DFT results

## Sc₄P₃Se (#221)
SevenNet-l3i5 (machine-learned potential) results
remark: without LO-TO splitting
highest-frequency Γ mode without LO–TO splitting: 263 cm⁻¹

## AmP₃O₉ (#20)
r2SCAN shifted to the HSE06 gap results
index of refraction for a-polarized light (589 nm): 1.62
n_b(589 nm): 1.62
refractive index n_c at 589 nm: 1.59

## half-Heusler MnIrSn
r²SCAN results
calculated band gap: 0.00 eV

## ε-FeSi-type NiSi, dilute-limit Sb incorporation
r²SCAN results
solution energy of Sb: 2.45 eV
dissolution energy of antimony at saturation: 2.45 eV
lattice volume change per dissolved antimony atom: 12.5 Å^3

## Ca₃VN₃ (#63), (131) face
r²SCAN results
surface formation energy: 1.18 J/m^2

## BiRhTiO₆ (#149)
r²SCAN results
solar absorptance α_s (opaque): 63 %
T_lum (film thickness 10 nm): 73 %
width of the hyperbolic region: 0.00 eV
absorptive part ε_2 of the interband dielectric function averaged from 800 to 2500 nm: 18

## ScTi₄In₅ (#123)
vdW-DF-cx results
remark: doubtful
magnetic moment per atom: 0.00 μB/atom

## HfTaMnFe (#99)
r²SCAN results
occupation n_5d per Hf atom: 3.2
centre of gravity of the occupied Hf 5d states with respect to the Fermi energy: -2.30 eV
occupation n_5d per Ta atom: 4.0
centre of gravity of the occupied Ta 5d states with respect to the Fermi energy: -2.65 eV
occupation n_3d per Mn atom: 6.0
centre of gravity of the occupied Mn 3d states with respect to the Fermi energy: -1.48 eV

## C20H14CdN16S2 (P-1)
r2SCAN+rVV10 results
formation enthalpy: 0.08 eV atom⁻¹

## Ti₄BBi (#11)
r²SCAN results
first-neighbor distance r(Ti–B): 2.31 Å
first-neighbor distance r(Ti–Bi): 2.80 Å

## rocksalt TaC
r²SCAN results
atomic volume: 11.1 Å³ per atom
measured: volume 11.04 Å³/atom (diffraction)

## junction between Al₀.₈₁₂₅Ga₀.₁₈₇₅As₀.₂₅Sb₀.₇₅ and GaSb, (110) orientation, at the in-plane lattice constant of GaSb
HSE06 + spin-orbit coupling results
conduction-band offset (GaSb minus Al₀.₈₁₂₅Ga₀.₁₈₇₅As₀.₂₅Sb₀.₇₅): -0.358 eV
valence-band offset (Al₀.₈₁₂₅Ga₀.₁₈₇₅As₀.₂₅Sb₀.₇₅ minus GaSb): -0.459 eV
calculated band gap of Al₀.₈₁₂₅Ga₀.₁₈₇₅As₀.₂₅Sb₀.₇₅: 1.411 eV
calculated band gap of GaSb: 0.593 eV

## Nd₃Th₈ (#166), (0001) face
r²SCAN results
surface formation energy: 0.91 J/m^2

## Ag₄Cd₂SnGeS₈ (#6)
PET-MAD-S 1.6 (machine-learned potential) results
atomic volume: 23.8 Å³ per atom

## FeB-type HfSi
r²SCAN results
mass per unit volume: 10.13 g/cc
energy relative to competing phases: -84 meV atom⁻¹
energy of cohesion: 6.37 eV atom⁻¹
density of states at the Fermi level: 0.19 per eV per atom
measured: density 10.27 g/cm³ (FeB type)

## USi₃ (#221)
r²SCAN results
unscreened Drude plasma energy: 5.52 eV
lowest plasmon energy: 18.15 eV
localized surface plasmon resonance quality factor −ε_1/ε_2 at 633 nm: 0.08
solar absorptance α_s (opaque): 36 %
T_lum (film thickness 10 nm): 17 %
absorptive part ε_2 of the interband dielectric function averaged from 800 to 2500 nm: 40